First-principles data

## SiGe (space group R-3m)
PBEsol results
elastic modulus C33: 172.4 GPa
elastic modulus C44: 50.58 GPa
ν (Hill average): 0.218
Vickers hardness (empirical model): 8.514 GPa
longitudinal acoustic velocity (polycrystalline average): 6.317 km/s
polycrystalline transverse sound velocity: 3.792 km/s

## rhombohedral Al4C3 (space group R-3m), +1% biaxial strain in the (0001) plane
PBEsol results
elastic modulus C33: 362.1 GPa
elastic modulus C44: 105.0 GPa
elastic strain energy: 2.880 meV atom⁻¹
half-trace of the in-plane stress tensor (compression negative): 4.144 GPa
ν (Hill average): 0.210
longitudinal acoustic velocity (polycrystalline average): 10.17 km/s

## Ta3Ru2W (space group P4/mmm)
PBEsol results
elastic modulus C33: 428.3 GPa
elastic modulus C44: 97.30 GPa
free-carrier plasma energy averaged over all directions: 3.942 eV
ωp (basal plane): 4.325 eV
intraband plasma frequency ωp (E ∥ c): 3.033 eV
direction-averaged ρλ: 13.05 10⁻¹⁶ Ω m²

## YInN2 (space group P3m1)
PBEsol results
elastic modulus C33: 103.4 GPa
elastic modulus C44: 45.13 GPa
ν (Hill average): 0.360
longitudinal acoustic velocity (polycrystalline average): 5.224 km/s
polycrystalline transverse sound velocity: 2.444 km/s
Debye temperature from elastic wave velocities: 322.0 K

## TiW3Al2C2 (space group P3m1)
PBEsol results
elastic modulus C33: 345.4 GPa
elastic modulus C44: 151.7 GPa
ν (Hill average): 0.246
longitudinal acoustic velocity (polycrystalline average): 5.813 km/s
polycrystalline transverse sound velocity: 3.376 km/s
Debye temperature from elastic wave velocities: 473.1 K

## Ni4GeSi3 (space group R3)
PBEsol results
elastic modulus C33: 261.2 GPa
elastic modulus C44: 36.23 GPa
ν (Hill average): 0.381
longitudinal acoustic velocity (polycrystalline average): 5.936 km/s
polycrystalline transverse sound velocity: 2.600 km/s
Debye temperature from elastic wave velocities: 386.8 K

## HfZr2N3 (space group I4/mmm)
PBEsol results
elastic modulus C33: 605.8 GPa
elastic modulus C44: 124.1 GPa
ν (Hill average): 0.251
longitudinal acoustic velocity (polycrystalline average): 7.198 km/s
polycrystalline transverse sound velocity: 4.150 km/s
Debye temperature from elastic wave velocities: 605.2 K

## AgMo3 (space group P4/mmm)
r2SCAN results
elastic modulus C33: 248.4 GPa
elastic modulus C44: 97.33 GPa
ν (Hill average): 0.335
longitudinal acoustic velocity (polycrystalline average): 5.189 km/s
polycrystalline transverse sound velocity: 2.587 km/s
Debye temperature from elastic wave velocities: 342.1 K

## YLiGe (space group P63mc)
PBEsol results
elastic modulus C33: 114.3 GPa
elastic modulus C44: 64.67 GPa
ν (Hill average): 0.167
longitudinal acoustic velocity (polycrystalline average): 5.465 km/s
polycrystalline transverse sound velocity: 3.456 km/s
Debye temperature from elastic wave velocities: 421.1 K

## Hf2TiNbN4 (space group I-4m2)
PBEsol results
elastic modulus C33: 649.0 GPa
elastic modulus C44: 121.9 GPa
ν (Hill average): 0.260
longitudinal acoustic velocity (polycrystalline average): 6.961 km/s
polycrystalline transverse sound velocity: 3.962 km/s
Debye temperature from elastic wave velocities: 594.7 K

## rutile WO2
PBEsol results
elastic modulus C33: 543.6 GPa
elastic modulus C44: 153.5 GPa
frequency of the highest optical mode at Γ in the computed cell: 746.0 1/cm
ν (Hill average): 0.286

## Nb2TaC3 (space group P-3m1)
r2SCAN results
elastic modulus C33: 561.5 GPa
elastic modulus C44: 248.4 GPa
free-carrier plasma energy averaged over all directions: 7.117 eV
ωp (basal plane): 7.173 eV
intraband plasma frequency ωp (E ∥ c): 7.005 eV
direction-averaged ρλ: 8.174 10⁻¹⁶ Ω m²

## epsilon-TiH2 (space group I4/mmm), at 9 GPa
PBEsol results
elastic modulus C33: 208.3 GPa
elastic modulus C44: 32.12 GPa
ν (Hill average): 0.408
longitudinal acoustic velocity (polycrystalline average): 7.454 km/s
polycrystalline transverse sound velocity: 2.937 km/s
Debye temperature from elastic wave velocities: 528.5 K

## rutile-type ZnF2
PBEsol results
elastic modulus C33: 199.2 GPa
elastic modulus C44: 34.64 GPa
ν (Hill average): 0.358
observed: C33 = 192.2 GPa, C44 = 39.5 GPa, Poisson's ratio = 0.341 (rutile, 298 K, Hill average of single-crystal constants, ultrasonic pulse)

## PbCdSe2 (space group R-3m)
LDA results
elastic modulus C33: 93.20 GPa
elastic modulus C44: 34.79 GPa
ν (Hill average): 0.314
longitudinal acoustic velocity (polycrystalline average): 3.603 km/s
polycrystalline transverse sound velocity: 1.874 km/s
Debye temperature from elastic wave velocities: 215.2 K

## BaS3 (space group P-421m)
PBEsol results
elastic modulus C33: 65.72 GPa
elastic modulus C44: 29.36 GPa
ν (Hill average): 0.243
longitudinal acoustic velocity (polycrystalline average): 4.296 km/s
polycrystalline transverse sound velocity: 2.505 km/s
Debye temperature from elastic wave velocities: 287.6 K